{"compound": "Pb(N3)Cl", "space_group": "P2_1/m", "method": "r2SCAN+rVV10", "mean atomic volume [Å^3/atom]": 16.8}
{"compound": "Sc3ZrSi8", "space_group": "Pmm2", "method": "r²SCAN", "magnetization M [Bohr magnetons per atom]": 0.00}
{"compound": "HB2O2", "space_group": "Fdd2", "method": "PBE", "crystal density [g/cm³]": 0.62, "energy above the convex hull of competing phases [meV per atom]": 126, "atomisation energy per atom [eV atom⁻¹]": 5.68}
{"compound": "Cs4H3F", "space_group": "Pm-3m", "method": "WC", "remark": "doubtful: it includes the strain energy of another functional's geometry", "formation energy referenced to the Fm-3m phases of CsF and CsH [meV per atom]": 4.515}
{"compound": "CaC2-type SrC2", "system": "-1% uniaxial strain along [110]", "method": "r²SCAN", "E(ε) − E(0) [meV per atom]": 0.644, "uniaxial stress (tension positive) [GPa]": -1.028}
{"compound": "ZnSe", "method": "PBE", "mean atomic volume [Å^3/atom]": 23.5, "expt.": "volume 22.76 Å³/atom (diffraction)"}
{"compound": "cubic BAs", "system": "-1.5% uniaxial strain along [110]", "method": "GFN1-xTB (tight binding)", "computed band gap [eV]": 1.09, "expt.": "unstrained BAs (zincblende, F-43m): band gap 1.82 eV"}
{"compound": "ordered Ge0.125Si0.875", "space_group": "R3m", "method": "PET-OMAD-S (machine-learned potential)", "mean atomic volume [Å^3/atom]": 20.3}
{"compound": "Bi4O7", "space_group": "P2_12_12_1", "system": "no spin", "method": "r2SCAN+rVV10", "formation energy per atom [eV atom⁻¹]": -1.25}
{"compound": "plumboselite (Pb3O2(SeO3))", "space_group": "Cmc2_1", "method": "r2SCAN+rVV10", "crystal density [g/cm³]": 8.08, "energy above the convex hull of competing phases [meV per atom]": -19, "atomisation energy per atom [eV atom⁻¹]": 4.15, "expt.": "density 8.007 g/cm³ (orthorhombic, X-ray density)"}
{"compound": "NaYSe2", "space_group": "R-3m", "system": "-0.8% biaxial strain in the (0001) plane", "method": "PBEsol", "mean atomic volume [Å^3/atom]": 24.7}
{"compound": "L12 PtCu3", "system": "+2.4% uniaxial strain along [001]", "method": "PBEsol", "crystal density [g/cm³]": 12.92, "mean NN distance [Å]": 2.569, "shortest Pt–X distance (X in the first shell) [Å]": 2.569, "longest Pt bond length in the first coordination shell [Å]": 2.613, "mean ε_trans [%]": -0.945}
{"compound": "RbAu4Sn5", "space_group": "I-4", "system": "(211) surface", "method": "r²SCAN", "specific surface energy [J/m2]": 0.42}
{"compound": "Zr5Mn5Si5H3", "space_group": "Pmmn", "system": "double counting: fixed, kelvin: 600", "method": "PBEsol+DMFT at 600 K with a fixed double counting, paramagnetic", "computed paramagnetic-phase band gap from dynamical mean-field theory [eV]": 0.0, "largest PM-state long-lived site magnetic moment along one axis calculated with DMFT [μ_B]": 2.1, "largest unscreened (instantaneous) local moment along one axis within DMFT [μ_B]": 2.69}
{"compound": "ScAuGe", "space_group": "P63mc", "system": "at 5 GPa", "method": "PBEsol", "remark": "doubtful", "N(E) within ~0.2 eV of E_F [states/eV per atom]": 0.192, "product of resistivity and electron mean free path along the c direction [10⁻¹⁶ Ω m²]": 59.84}
{"compound": "cubic perovskite RbMgF3", "space_group": "Pm-3m", "method": "r²SCAN", "crystal density [g/cm³]": 4.16, "energy above the convex hull of competing phases [meV per atom]": -15, "atomisation energy per atom [eV atom⁻¹]": 4.55}